Computed values

rocksalt ThGe
functional: r2SCAN
r2SCAN electron-phonon resistivity at 300 K in the lowest-resistivity direction: 37.26 μΩ-cm
maximum-to-minimum directional resistivity ratio from the r²SCAN functional: 1
phonon contribution to the resistivity at 77 K (Ziman formula, r2SCAN meta-GGA): 6.05 μΩ-cm
temperature coefficient of resistivity (TCR) due to electron-phonon scattering at 300 K, calculated with r2SCAN: 0.357 % per K
electron transport lifetime τ_tr at 300 K (Drude model, r2SCAN): 55.7 fs
plasma energy ħω_p (r2SCAN): 1.54 eV

tetragonal Sr3Sc2O5Cl2 (#139)
functional: r2SCAN
mean atomic volume: 16.6 A^3/atom

TiMo2C2 (Pbcn)
functional: r2SCAN
ρ_calc: 7.56 g/cm³
cohesive energy: 6.71 eV per atom
N(E_F): 0.43 per eV per atom

antifluorite Li2S (Fm-3m)
functional: PBE
wavenumber of the lowest-lying optical phonon at the Brillouin zone centre (negative if imaginary): 321.2 cm-1

hexagonal KCuSe (#194)
functional: HSE06+D3
theoretical E_g^dir: 1.59 eV
ρ_calc: 4.44 g/cm³
signed distance to the hull of all other phases (positive above): -35 meV per atom

MgS2O6 (R-3)
functional: HSE06
theoretical bandgap: 6.68 eV

cubic NaMgF3
functional: PBE
a: 3.944 Å
ρ_calc: 2.822 g/cm³
mean nearest-neighbor separation: 2.136 Å
average distance d_avg from Na to the 12 nearest atoms: 2.789 Å
measured: a = 3.955 Å (perovskite, high-temperature form, above 900 C); NaMgF3 (neighborite, Pnma): density 3.06 g/cm³ (calculated from lattice constants, X-ray cell)

WS2, sheet, two layers, turned 180°, S over W
functional: r²SCAN+rVV10
adhesion energy between the two layers: 0.349 J/m2

hexagonal Na2SrPb (#194)
functional: HSE06 with spin-orbit coupling
HSE06 band gap including spin–orbit coupling: 0.20 eV
E_inv (HSE06, negative for inverted bands): -1.24 eV

antifluorite Rh2P
functional: PBEsol, Reuss's bound at 300 K
PBEsol Reuss bulk modulus K_R at 300 K: 245.5 GPa

PbLuAuSe3 (C2/m)
functional: HSE06
theoretical bandgap: 1.78 eV

rhombohedral K2CuPd3O6 (#166)
functional: PBEsol+DMFT at 600 K, paramagnetic
m*/m_band (DMFT): 2.0
DMFT-calculated electronic heat capacity coefficient per f.u.: 26.7 mJ/(mol K²)
maximum DMFT instantaneous local moment √⟨m_z²⟩: 1.09 Bohr magnetons
maximum persistent local magnetic moment along one axis in the paramagnetic state (DMFT): 0.8 Bohr magnetons
DMFT gap in the paramagnetic phase: 0.0 eV

fcc La (#225)
functional: PBEsol
electronic density of states near the Fermi level (within about 0.4 eV): 1.628 states/eV per atom

tetragonal ScAuZr2O6 (#121)
functional: RPBE
remark: doubtful: so small a gap may close between the k-points
theoretical bandgap: 0.06 eV

LiSr2PdH6 (P4/mmm)
functional: r2SCAN
electrical resistivity at 300 K: 54.5 μΩ-cm

zircon-type ScAsO4
functional: SevenNet-l3i5 (machine-learned potential)
mean atomic volume: 12.0 A^3/atom

hexagonal Li2Ti3Bi4 (#193)
functional: r²SCAN+rVV10
remark: the magnetic order is undecided
maximum local magnetic moment: 0.97 Bohr magnetons
μ_0M_s: 0.18 T
spin polarization ratio at the Fermi energy (absolute value): 39 %
ferromagnetic stabilization energy relative to the lowest competing magnetic order: 0.2 meV per magnetic atom

C54 TiSi2 (#70), wavelength: 633, thickness: 10
functional: PBEsol, for the best-conducting or the mean polarisation
remark: above a zero of ε1 at 1.02 eV that is too damped to count
lowest plasmon excitation energy (polarization-averaged or polarized along the best-conducting direction): 18.90 eV

cubic ThAs (#221)
functional: PBEsol
mean atomic volume: 23.4 A^3/atom
measured: ThAs (Fm-3m): volume 26.62 Å³/atom (diffraction)

rock-salt CaS (Fm-3m)
functional: r2SCAN
ρ_calc: 2.59 g/cm³
cohesive energy: 4.98 eV per atom
measured: density 2.61 g/cm³ (cubic, theoretical density), cohesive energy 925 kJ/mol, or 4.79 eV per atom (heats of formation)

B19 VPt
functional: r²SCAN+rVV10
ρ_calc: 14.40 g/cm³
signed distance to the hull of all other phases (positive above): -118 meV per atom
cohesive energy: 6.20 eV per atom
N(E_F): 0.47 per eV per atom

rhombohedral PtRh (#166)
functional: revPBE
mean atomic volume: 15.0 A^3/atom

B2 RhMg
functional: PET-OMAD-S (machine-learned potential)
mean atomic volume: 14.6 A^3/atom
measured: volume 14.88 Å³/atom (diffraction)

trigonal Sc2AlN3 (#164), ε_[0001] = +1.6%, uniaxial
functional: r2SCAN
theoretical minimum direct band gap: 2.216 eV

fluorite-type AuIn2, -0.8% equibiaxial strain in (001)
functional: PBE+D3(BJ)
electronic density of states near the Fermi level (within about 0.2 eV): 0.341 states/eV per atom
⟨v_F⟩: 11.49 10⁵ m/s

2H-SnS2 (#164), at 6 gigapascals
functional: LDA
mean atomic volume: 19.5 A^3/atom

hexagonal HfB2
functional: PET-OMAD-S (machine-learned potential)
remark: without LO-TO splitting
top zone-centre optical mode: 762 cm-1

α-quartz SiO2 (P3121)
functional: PBE
theoretical bandgap: 5.71 eV
measured: band gap 9.0 eV (quartz, approximate)

SnPb2S3 (I4/mmm), -0.75% uniaxial strain along [001]
functional: AM05+SOC
energy difference ΔE with respect to the unstrained lattice: 0.655 meV per atom
stress along the uniaxial loading direction (positive for tension): -1.110 GPa

triclinic AgSnF6 (#2)
functional: r2SCAN
maximum local magnetic moment: 0.62 Bohr magnetons
μ_0M_s: 0.00 T
ferromagnetic stabilization energy relative to the lowest competing magnetic order: -1 meV per magnetic atom

AuBr (I41/amd), at 2 GPa
functional: HSE06
theoretical bandgap: 2.01 eV

rutile GeO2, neutral vacant O site, 24-atom host supercell
functional: LDA
theoretical width of the largest electronic gap close to E_F: 0.969 eV
theoretical energy gap between occupied and unoccupied states: 0.969 eV
measured: undoped GeO2 (rutile, P42/mnm): band gap 4.68 eV (10 K, optical absorption)